| formula | space group | system | method | remark | result | lab value |
|---|---|---|---|---|---|---|
| 1T-PdTe2 | - | - | r2SCAN+rVV10 | - | density 8.18 g/cm³; cohesive energy 3.50 eV/atom; states at Fermi level 0.477 per eV per atom | density 8.3 g/cm³ (Cd(OH)2 (C6) type, single crystal, X-ray density) |
| Pt3TaS8 | - | nanosheet | DFT-PBE | doubtful: the cell and its end members may not have kept one structure | energy of mixing from TaS2 and PtS2 as such sheets 92.43 meV/atom | - |
| LiTbW2O8 | C2 | - | DFT-r2SCAN | - | formation energy -2.74 eV per atom | - |
| PbHg2Ba2 | No. 71 | - | the learned potential PET-MAD, at its own relaxed structure and not DFT's | - | volume in a learned potential, at its own relaxed structure 35.19 Å³ per atom; formation energy in a learned potential, at its own relaxed structures -0.640 eV per atom; energy above rivals in a learned potential, at its own relaxed structures 35 meV per atom | - |
| BeTcTi2 | No. 225 | - | DFT-r2SCAN | - | density 5.99 g/cm³; cohesive energy 5.20 eV/atom; states at Fermi level 0.60 per eV per atom | - |
| cubic perovskite CdCsBr3 | No. 221 | - | DFT-PBEsol | - | volume 33.0 Å³ per atom | volume 30.28 Å³/atom (diffraction) |
| ThMn2Ge2 | I4/mmm | double counting: fixed, kelvin: 600 | PBEsol+DMFT at 600 K with a fixed double counting | - | magnetic ions' share of the states at the poorer edge of the gap by DMFT, taken as 0 if there is no gap or a wide band sets it 0.0 % | - |
| SnZnF6 | No. 148 | - | r2SCAN, with polar phonons by Feynman's polaron | - | mass of the electrons' large polaron 1.198 mₑ | - |
| RuHf3B4 | No. 47 | - | DFT-r2SCAN | - | density 12.08 g/cm³; energy above competing phases 48 meV/atom; cohesive energy 7.24 eV/atom; states at Fermi level 0.25 per eV per atom | - |
| CsCl-type CuPd | - | ε_biax = -1.5% in the (110) plane | DFT-PBE | - | volume 13.4 Å³ per atom | unstrained CuPd (Pm-3m): volume 13.34 Å³/atom (diffraction) |
| Zn2LuLa | No. 225 | - | isotropic Eliashberg theory in PBEsol | - | superconducting temperature by isotropic Eliashberg theory 6.2 K | - |
| AlMnCaSrO5 | No. 8 | - | r2SCAN+U+rVV10 | - | energy above competing phases 19 meV/atom | - |
| Zr3HfCN3 | No. 221 | - | DFT-r2SCAN | - | density 8.62 g/cm³; cohesive energy 7.40 eV/atom; states at Fermi level 0.29 per eV per atom | - |
| Ti4Mn3LaO12 | No. 204 | - | DFT-r2SCAN | - | formation energy -2.99 eV per atom | - |
| GaP doped to 10^17 cm⁻³ with zinc, grown at 1000 °C in 10^−1 bar of hydrogen with the anion chemical potential a fraction 0.7 of the way from the anion-poor to the anion-rich limit, and subsequently annealed at 475 °C | - | - | r2SCAN | - | log10 of the holes per cm³ 16.97; log10 of the compensating charge per cm³ 13.31; supersaturation -1.41 eV | - |
| 2H epsilon-GaSe | - | nanosheet, number of layers: 4 | PET-MAD-S 1.6+D3(BJ) (machine-learned potential) | - | cleavage energy 0.31 J/m² | - |
| PbCrO3 | Imma | - | r2SCAN+rVV10 | - | largest atomic moment 1.93 μB; magnetisation 0.41 T; size of the spin polarisation at Fermi level 98 %; lead of parallel spins over the best other order 39 meV per magnetic atom | PbCrO3 (Pm-3m): ordered moment 1.9 μB (for Cr, 4.2 K) |
| Al4In6As8SbP | No. 1 | - | DFT-PBEsol | - | mean distance from P to its 4 nearest neighbours 2.458 Å | - |
| La2SbBr2 | P-3m1 | - | r2SCAN+rVV10 | - | spin polarisation of the current, negative for the minority spin 0.0 %; root-mean-square Fermi velocity 5.19 10⁵ m/s; lowest plasma frequency of any direction 0.71 eV; resistivity times mean free path 33.7 10⁻¹⁶ Ω m²; resistivity times mean free path, along the best axis 23.0 10⁻¹⁶ Ω m²; resistivity times mean free path, along the worst axis 507.4 10⁻¹⁶ Ω m² | - |
| cubic SnMg2 | - | ε_biax = +1.5% in the (001) plane | PET-MAD-S 1.6 (machine-learned potential) | without LO-TO splitting | highest zone-center phonon frequency 225 cm⁻¹ | unstrained SnMg2 (antifluorite, Fm-3m): highest zone-centre phonon 221 cm⁻¹ (ceramic, 300 K, Raman spectroscopy) |
| inverse perovskite AlSc3C | - | - | DFT-PBEsol | - | density of states within about 0.2 eV of the Fermi level 0.234 states/eV per atom; shear modulus (Hill average) 87.76 GPa; Young's modulus (Hill average) 206.5 GPa; elastic constant C11 234.2 GPa; elastic constant C12 42.47 GPa; elastic constant C44 82.73 GPa | - |
| Ta3AlC2 | P63/mmc | - | linear response in PBEsol | - | electron-phonon coupling λ 0.08 | - |
| Al2InN3 | No. 119 | in the unit cell of GaAl2N3 | DFT-PBEsol | - | mean distance to the nearest neighbour 1.881 Å; mean distance from the In site to its 4 nearest neighbours 2.060 Å | - |
| ordered Zn0.5Cd0.5Se | No. 8 | - | DFT-PBEsol | - | formation energy -0.59 eV per atom | - |